Computed values

When trigonal NaZr<sub>3</sub>Te<sub>6</sub> (space group P-3m1) is calculated with r²SCAN+rVV10, the volume is 30 Å³ per atom.
Experiment gives FeSi2 (P4/mmm) a volume of 12.47 Å³/atom (diffraction). We ran LDA on FeSi2 (space group P4/mmm) and found that its volume is 12 Å³ per atom.
We ran r²SCAN on Ru2NiRhAl2 (space group P4mm) (at 5 GPa) and found that its volume is 13 Å³ per atom.
We ran r²SCAN+rVV10 on orthorhombic Au<sub>2</sub>Cl<sub>3</sub> (space group Fdd2) and found that its volume is 24 Å³ per atom.
When orthorhombic Nb<sub>2</sub>C (space group Pnma) is calculated with PBE+D3, the volume is 14 Å³ per atom.
We ran r²SCAN on cubic Sc<sub>4</sub>RhCu<sub>3</sub> (space group Im-3m) and found that its volume is 17 Å³ per atom.
When tetragonal MoCoZn (space group I4mm) is calculated with r²SCAN, the volume is 13 Å³ per atom.
When hexagonal Zr<sub>3</sub>Ir<sub>2</sub>AgAl<sub>3</sub> (space group P-62m) is calculated with TM, the volume is 17 Å³ per atom.